Simulation summary

r2SCAN+rVV10 gives Fr5NaI6 [C2/m] a minimum Na–I interatomic distance of 3.37 angstrom and a minimum Fr–I interatomic distance of 3.82 angstrom.
r2SCAN+U gives monoclinic K2NaCo2F7 [C2] a VB1–VB2 splitting in the spin channel of the VBM of 0.00 eV.
r2SCAN predicts that orthorhombic HfTiPd [Pnma] has an enthalpy of formation of -0.41 eV/atom.
r2SCAN+rVV10 gives monoclinic In3AsP2 [Cc] (calculated at 300 K) an a-axis lattice thermal conductivity of a single 100 nm grain of 7.2 W m-1 K-1, a b-axis lattice thermal conductivity of a single 100 nm grain of 6.5 W m-1 K-1 and a phonon thermal conductivity in the c direction inside one 100 nm grain of 7.3 W m-1 K-1.
PBEsol predicts that monoclinic As3N5 [C2/c] has a hole conductivity effective mass (directional harmonic mean) of 0.967 m_e, a Hill-averaged shear modulus GH of 43.98 GPa, a Young's modulus (Voigt–Reuss–Hill average) of 112.7 GPa, a Poisson's ratio (Voigt–Reuss–Hill average) of 0.281 and an aggregate compressional wave velocity VP of 6.039 km/s.
PET-OMat-S (machine-learned potential) gives cubic Mn7Sn [Fm-3m] (remark: without LO-TO splitting) an ω_max(Γ) of 308 1/cm.
HSE06 + SOC predicts that holes in KC6O3NH2Cl2 [P-1] has a peak τ-scaled power factor σS²/τ at 300 K of 7.5 ×10¹⁰ W/(m K² s), a peak τ-scaled power factor σS²/τ at 600 K of 12 ×10¹⁰ W/(m K² s) and a peak τ-scaled power factor σS²/τ at 900 K of 14 ×10¹⁰ W/(m K² s).
r2SCAN+rVV10 with HSE06 band edges gives interstitial S in Ag3TaS4 [P-43m] (in the growth that favours it most) (remark: further charges may be stable) an energy of formation for net charge 0 with the electron chemical potential at the VBM of 1.42 eV, an energy of formation for net charge -1 with the electron chemical potential at the VBM of 3.75 eV and an energy of formation for net charge -2 with the electron chemical potential at the VBM of 6.20 eV.
SOGGA predicts that rhombohedral BeCd2ZnS4 [R3m] has an electron effective mass of 0.18 m_e.
r2SCAN predicts that orthorhombic SrYAl3O7 [Cmm2] (remark: signs depend on the cell's orientation) has an ionic part of the EO coefficient r33 of 0.57 pm/V, an ionic part of the EO coefficient r13 of 0.36 pm/V, an ionic part of the EO coefficient r51 of 0.12 pm/V, an ionic part of the EO coefficient r23 of 0.32 pm/V and an ionic part of the EO coefficient r42 of -0.04 pm/V.
rMS-RPBEl predicts that rhombohedral Sc2FeVO6 [R3] ((0001) biaxial strain, ε = -0.8%) has an electronic DOS in a window of about ±0.2 eV centered on the Fermi energy of 1.006 states/eV per atom, a DOS spin polarization near EF of 15.31 % and a largest single-site spin moment (m_max) of 3.810 μB.
r2SCAN0 gives fluorite thorium oxide an average volume per atom of 14.5 Å3/atom. As measured, it has a volume of 14.57 Å³/atom (diffraction).
r2SCAN gives tetragonal La6FeIn2 [I4/mmm] a bare Drude plasma energy of 2.58 eV, a lowest of the three principal unscreened plasma energies of 2.10 eV, a lowest plasmon energy of 10.76 eV, a solar absorptance αs (opaque) of 42 %, a light transmittance τv of a 10 nm layer of 20 % and a width of the energy range where the principal components of Re ε differ in sign of 0.00 eV.
r2SCAN gives monoclinic CsBiBrF3 [C2/m] a principal component of the electric field gradient at the cesium site of -4.05 ×10²¹ V/m², an electric field gradient asymmetry η at the cesium nucleus of 0.79, a magnitude of e²qQ/h at the Cs site of 0.336 MHz, a position of the highest-frequency peak in the cesium NQR spectrum of 0.067 MHz, a principal component of the electric field gradient at the bismuth site of -39.8 ×10²¹ V/m² and an electric field gradient asymmetry η at the bismuth nucleus of 0.90.
HSE06 predicts that tetragonal ScPt5Zn4(110) surface [P4/mmm] (4.1 Å slab) has an electronic DOS in a window of about ±0.2 eV centered on the Fermi energy of 0.314 states/eV per atom.
HSE06 predicts that cubic Li4LaCu3F12 [Im-3] has a theoretical bandgap Eg for a single spin orientation of 6.98 eV.